Tables give the ionization energy of astatine as 899 kJ/mol. The measured ionization energy of arsenic is 944 kJ/mol. What is the ionization energy of zirconium? It is 640 kJ/mol. Yttrium's ionization energy is 600 kJ/mol. The ionization energy of gold is 890 kJ/mol. For osmium, the ionization energy is 814 kJ/mol.